CuMnV4O12 (space group C2) / HSE06 / computed Eg 1.8 eV
Ni5CuIn2 (space group R-3m) / r2SCAN+rVV10 / density of states within about 0.4 eV of the Fermi energy 0.748 states/eV per atom
SmRuAsO (space group P4/nmm) / r2SCAN / u_rms of O along c at 298 K 0.089 Å / rms displacement of O perpendicular to c at 298 K 0.072 Å
B2 ScCu (space group Pm-3m) / revTPSS / mean atomic volume 17 Å³ per atom; vs observed: volume 17.26 Å³/atom (diffraction)
BaPtBiSb (space group Cmcm) / r2SCAN+rVV10 / average imaginary part of the interband relative permittivity (800–2500 nm) 24
HfAu6In (space group C2/m) / r2SCAN / mean atomic volume 18 Å³ per atom
MgRu2P (space group Cmcm) / r2SCAN (remark: metallic, and in good metals electrons carry most of the heat) / Pugh ratio (K/G) 1.79 / vl 6.12 km s⁻¹ / transverse speed of sound 3.46 km s⁻¹ / average elastic wave velocity vm 3.85 km s⁻¹ / Debye temperature 472 K / κ_min 1.2 W/(m·K)
SrMg11Pt (space group C2/m) / r2SCAN / avg. Bader vol. (Sr) 22.1 Å3 / avg. Bader vol. (Mg) 15.6 Å3 / avg. Bader vol. (Pt) 74.4 Å3
C20H20N10NiO2S4 (space group P-1) / r2SCAN+rVV10 / mean Bader effective charge QB of Ni 0.58 e / mean Bader effective charge QB of C 0.47 e / mean Bader effective charge QB of O -1.24 e / mean Bader effective charge QB of N -1.32 e / mean Bader effective charge QB of H 0.32 e / mean Bader effective charge QB of S -0.17 e
Cs2LiRuCl6 (space group P-3m1) / r2SCAN+rVV10 / Cs RMS displacement per axis at 0 K 0.050 Å / Li RMS displacement per axis at 0 K 0.103 Å / Ru RMS displacement per axis at 0 K 0.040 Å / Cl RMS displacement per axis at 0 K 0.060 Å
NbVMn2 (space group P4/mmm) / LDA (remark: doubtful) / average Fermi velocity 3.794 10⁵ m/s
BaAg2SnSeS3 (space group P1), S-on-Se antisite (S_Se), in the growth that favours it most / r2SCAN+rVV10 with HSE06 band edges (remark: further charges may be stable) / formation energy E_f of the defect with charge 0 for a Fermi level at the top of the valence band -0.05 eV